{"compound": "Pm-3m SrTl(110) on F-43m GaAs(110)", "method": "r2SCAN+rVV10 with HSE06 band edges", "remark": "this method failed a lab check: a barrier's change between two metals on one substrate", "Schottky barrier to the conduction band [eV]": 0.708, "Schottky barrier to the valence band [eV]": 0.598}
{"compound": "In5CuSe4S4", "space_group": "P-42m", "system": "at a temperature of 600 K", "method": "r2SCAN+rVV10", "lattice thermal conductivity [W m⁻¹ K⁻¹]": 1.6, "κ_lat without phonon-isotope scattering [W m⁻¹ K⁻¹]": 1.6, "κL at 100 nm grain size [W m⁻¹ K⁻¹]": 1.2, "lattice thermal diffusivity (D_lat) [mm²/s]": 1.0, "isochoric heat capacity Cv [MJ/(m³ K)]": 1.58, "heat-capacity-weighted anharmonic linewidth (% of frequency)": 4.1}
{"compound": "MnCd2I6", "space_group": "P-31m", "method": "HSE06", "calculated direct band gap [eV]": 3.28, "calculated energy gap including spin-orbit interaction [eV]": 3.01}
{"compound": "AlLa4SbN", "space_group": "Cmcm", "method": "r2SCAN+rVV10", "mean atomic volume [Å3/atom]": 29.2}
{"compound": "K2SbF6", "space_group": "P4_2/mnm", "method": "r2SCAN shifted to the HSE06 gap", "no(589 nm)": 1.38, "c-axis refractive index at 589 nm": 1.41}
{"compound": "VBa2O4", "space_group": "Pnma", "method": "r2SCAN+U", "distance to the convex hull [meV atom⁻¹]": 6, "mass per unit volume [g cm⁻³]": 5.39}
{"compound": "ScRbTe2", "space_group": "R-3m", "method": "r2SCAN", "lowest optical-branch frequency at the BZ center (negative for an imaginary mode) [cm^-1]": 67.83, "relative permittivity εr (electronic contribution, averaged over directions)": 6.885, "direction-averaged n(0)": 2.624}
{"compound": "indium orthotantalate (InTaO4)", "space_group": "Cmmm", "system": "+4.5% isotropic strain within the (001) plane", "method": "PET-OMAD-S+D3(BJ) (machine-learned potential)", "mean atomic volume [Å3/atom]": 13.0, "measured": "unstrained InTaO4 (P2/c): volume 11.98 Å³/atom (diffraction)"}
{"compound": "Ba4CaCu3O9", "space_group": "Pm-3n", "method": "r2SCAN", "imaginary part of the dielectric constant due to interband transitions at 0.5 eV": 9.4, "imaginary part of the dielectric constant due to interband transitions at 0.75 eV": 3.9, "imaginary part of the dielectric constant due to interband transitions at 1 eV": 2.2, "imaginary part of the dielectric constant due to interband transitions at 1.25 eV": 2.1, "imaginary part of the dielectric constant due to interband transitions at 1.5 eV": 1.5, "imaginary part of the dielectric constant due to interband transitions at 2 eV": 1.0}
{"compound": "Au2SbF8", "space_group": "C2/m", "method": "r2SCAN+rVV10", "imaginary part of the dielectric constant due to interband transitions at 0.5 eV": 0.00, "imaginary part of the dielectric constant due to interband transitions at 0.75 eV": 0.00, "imaginary part of the dielectric constant due to interband transitions at 1 eV": 0.01, "imaginary part of the dielectric constant due to interband transitions at 1.25 eV": 0.25, "imaginary part of the dielectric constant due to interband transitions at 1.5 eV": 0.24, "imaginary part of the dielectric constant due to interband transitions at 2 eV": 0.26}
{"compound": "Ni8In2P", "space_group": "P4/mmm", "method": "r2SCAN", "Re(ε) at 633 nm": -9.3, "imaginary part of the dielectric constant at a wavelength of 633 nm": 18}
{"compound": "CuP2MoSe6", "space_group": "C2", "method": "vdW-DF", "highest spin moment of any atom [μ_B]": 2.437}
{"compound": "CoMnGe", "space_group": "P-62m", "method": "r2SCAN", "shortest Co–Ge distance [Å]": 2.41, "shortest Mn–Co distance [Å]": 2.55}
{"compound": "ordered W0.25Mo0.75S0.25Se1.75", "space_group": "P3m1", "system": "under 4.5 GPa", "method": "rVV10", "lowest optical-branch frequency at the BZ center (negative for an imaginary mode) [cm^-1]": 23.90}
{"compound": "triiron silicide (Fe3Si)", "space_group": "Pm-3n", "method": "PBEsol+DMFT at 600 K with a fixed double counting, paramagnetic", "energy gap from paramagnetic DMFT [eV]": 0.0, "DMFT quasiparticle mass enhancement m*/mb": 3.31, "DMFT electronic specific heat coefficient per formula unit [mJ/(mol K²)]": 81.5, "largest unscreened (instantaneous) local moment along one axis within DMFT [μ_B]": 2.15, "largest long-time local moment (z component, paramagnetic DMFT) [μ_B]": 1.40, "measured": "Fe3Si (Fm-3m): band gap 0 eV (metallic, no gap)"}
{"compound": "Ni20V3B6", "space_group": "Fm-3m", "method": "r2SCAN", "remark": "the magnetic order is undecided", "magnetic moment per atom [μB per atom]": 0.04}
{"compound": "1T-tantalum disulphide", "method": "LDA", "mean atomic volume [Å3/atom]": 17.9, "measured": "TaS2 (Fmm2): volume 35.06 Å³/atom (diffraction)"}
{"compound": "Cu2BaSbAs", "space_group": "P4/nmm", "method": "r2SCAN", "G [GPa]": 31.1, "Young's modulus [GPa]": 80.8, "Poisson's coefficient ν": 0.30, "mass per unit volume [g cm⁻³]": 7.01, "bulk modulus B [GPa]": 67.1, "universal anisotropy factor AU": 0.06}
{"compound": "AlInMgO4", "space_group": "P4_122", "method": "r2SCAN", "root-mean-square displacement of Mg along one axis at 0 K [Å]": 0.048, "root-mean-square displacement of In along one axis at 0 K [Å]": 0.032, "root-mean-square displacement of Al along one axis at 0 K [Å]": 0.043, "root-mean-square displacement of O along one axis at 0 K [Å]": 0.051}
{"compound": "CuKAsCl6", "space_group": "C2", "method": "r2SCAN+rVV10 shifted to the HSE06 gap", "calculated optical absorption onset relative to Eg [eV]": 0.11, "direct absorption coefficient at 589 nm [per μm]": 0.00, "ideal solar cell efficiency for a 0.5 μm thick absorber with direct absorption only [%]": 10.6}
{"compound": "Ir3ScB2", "space_group": "P6/mmm", "method": "r2SCAN", "remark": "metallic, and in good metals electrons carry most of the heat", "bulk modulus divided by modulus of rigidity": 1.82, "vl [km s⁻¹]": 5.84, "transverse wave speed cT [km s⁻¹]": 3.29, "average acoustic velocity [km s⁻¹]": 3.66, "Debye characteristic temperature [K]": 465, "lower limit of lattice thermal conductivity [W m⁻¹ K⁻¹]": 1.3}
{"compound": "Ni4Ti3P4", "space_group": "Immm", "method": "r2SCAN", "electronic DOS at the Fermi energy [per eV per atom]": 0.57}
{"compound": "kesterite-type copper magnesium tin selenide", "system": "at a temperature of 300 K", "method": "r2SCAN", "lattice thermal conductivity [W m⁻¹ K⁻¹]": 4.6, "κ_lat without phonon-isotope scattering [W m⁻¹ K⁻¹]": 4.6, "κL at 100 nm grain size [W m⁻¹ K⁻¹]": 2.0, "lattice thermal diffusivity (D_lat) [mm²/s]": 2.8, "isochoric heat capacity Cv [MJ/(m³ K)]": 1.64, "heat-capacity-weighted anharmonic linewidth (% of frequency)": 2.4}
{"compound": "Nb4SiBi2", "space_group": "I4/mcm", "method": "r2SCAN", "number of 4d electrons per niobium atom in filled states": 4.4, "occupied Nb 4d band center relative to the Fermi level [eV]": -2.55, "number of 3p electrons per silicon atom in filled states": 2.7, "occupied Si 3p band center relative to the Fermi level [eV]": -4.59, "number of 6s electrons per bismuth atom in filled states": 1.6, "occupied Bi 6s band center relative to the Fermi level [eV]": -11.74}